Simulation summary

Task: estimate the r2SCAN+U result for NiSn(BO3)2 (space group R-3).
Answer: u_rms of Ni along c at 298 K 0.067 Å, rms displacement of Ni perpendicular to c at 298 K 0.061 Å, u_rms of Sn along c at 298 K 0.058 Å, rms displacement of Sn perpendicular to c at 298 K 0.053 Å, u_rms of B along c at 298 K 0.072 Å and rms displacement of B perpendicular to c at 298 K 0.061 Å

Task: estimate the r2SCAN meta-GGA result for LaNiTeO6 (space group P312) (remark: the magnetic order is undecided).
Answer: largest atomic magnetic moment 0.85 μB, saturation magnetization 0.10 T and FM stabilisation energy against the most favourable competing order 0.0 meV per magnetic atom

Q: What does r2SCAN meta-GGA give for the Va_Sn (q = 0) defect (site 4 of 4) in Sn5Ge7 (space group P2) (24 atoms/cell)?
A: The average nearest-neighbor outward relaxation at the defect site is -0.211 Å and the maximum atomic displacement in the host lattice is 0.270 Å.

Q: What does r2SCAN meta-GGA give for AlGeSi6 (space group R3)?
A: The V/N is 19.1 Å³/atom.

Q: What does MVS give for Ba3Au2Cd2As4 (space group P-3m1)?
A: The calculated direct band gap is 0.386 eV.

Q: What does r2SCAN+rVV10 give for BaPdSb (space group P63/mmc)?
A: The number of electrons in occupied 5p states per Sb atom is 4.2 and the occupied Sb 5p band center relative to the Fermi level is -1.97 eV.

Task: estimate the HSE06 + SOC result for CuNbO3 (space group P21/c).
Answer: Seebeck coefficient S of the undoped material at 900 K -740 uV/K

Q: What does OFR2 give for TiAg2 (space group Cmcm) (remark: not the ground state)?
A: The mean density of states in a window of roughly ±0.2 eV centred on E_F is 0.430 states/eV per atom, the DOS spin polarization near E_F is 20.95 % and the highest spin moment of any atom is 0.544 μB.

Q: What does PET-OMat-S (machine-learned potential) give for orthorhombic WSnO4 (remark: without LO-TO splitting)?
A: The highest-frequency Γ mode without LO–TO splitting is 901 1/cm.
Measurements on it find a highest zone-centre phonon of 778 cm⁻¹ (powder, micro-Raman spectroscopy).

Q: What does r2SCAN+rVV10 give for PbAc2Si2S8 (space group Cc)?
A: The formation energy relative to the convex hull is 0.0 meV per atom, the cohesive energy (E_coh) is 4.99 eV per atom, the ρ_calc is 4.80 g/cm3 and the ΔE_f with SOC is -1.504 eV per atom.

Task: estimate the r2SCAN meta-GGA result for the SiGe(110)/Nb interface.
Answer: interface energy 0.0987 J m⁻²

Task: estimate the r2SCAN+rVV10 result for Sm(NH2SO3)3·H2O (space group P-1) (remark: 4f levels left out).
Answer: calculated band gap E_g 5.81 eV

Task: estimate the HSE06 + SOC result for p-type conduction in Pb8Zn(BO3)6 (space group R-3).
Answer: 600 K Seebeck coefficient when doped to 1e+18 carriers per cubic centimeter 722 uV/K, 600 K Seebeck coefficient when doped to 1e+19 carriers per cubic centimeter 524 uV/K, 600 K Seebeck coefficient when doped to 1e+20 carriers per cubic centimeter 327 uV/K and 600 K Seebeck coefficient when doped to 1e+21 carriers per cubic centimeter 142 uV/K

Q: What does r2SCAN+U give for NaMo3O4(PO4)3 (space group P-1)?
A: The effective DOS N_v (T = 300 K) is 2.5e+20 per cm³, the splitting between the top valence band and the next same-spin band is 0.18 eV and the separation of the valence-band edges of the two spin channels is 0.07 eV.

Q: What does DFT (PBEsol) give for BeZr (space group Cmcm) (remark: without LO-TO splitting)?
A: The highest-frequency Γ mode without LO–TO splitting is 540 1/cm.

Task: estimate the HSE06 hybrid DFT result for CuCoGaO4 (space group Imma).
Answer: calculated band gap E_g 1.61 eV